Calculated properties

When GaTi4C3 MAX phase is calculated with r2SCAN, the proportion of the positive part of the thermal expansion coefficient α at 300 K cancelled by phonons with Grüneisen parameter γ < 0, from the r2SCAN functional is 0.00 % and the mean linear thermal expansion coefficient at 300 K within the full quasi-harmonic approximation (r2SCAN) is 6.7 ppm/°C.
Experimentally, ZnO (Fm-3m) has a linear thermal expansion coefficient of 15.9 10⁻⁶/K (nanostructure, 298 K, X-ray powder diffraction). When rock-salt zinc monoxide is calculated with r2SCAN, the proportion of the positive part of the thermal expansion coefficient α at 300 K cancelled by phonons with Grüneisen parameter γ < 0, from the r2SCAN functional is 0.00 % and the mean linear thermal expansion coefficient at 300 K within the full quasi-harmonic approximation (r2SCAN) is 15.1 ppm/°C.